crystal, symmetry, theory, maximum on-site magnetic moment [μB], magnetisation μ0M [T], abs(P(EF)) [%], energy of the lowest non-ferromagnetic order relative to the ferromagnetic state [meV per magnetic atom], observed
GdB6, Pm-3m, r2SCAN, 6.97, 0.00, 0.0, -15, "ordered moment 6.9 μB (for Gd, by neutron diffraction)"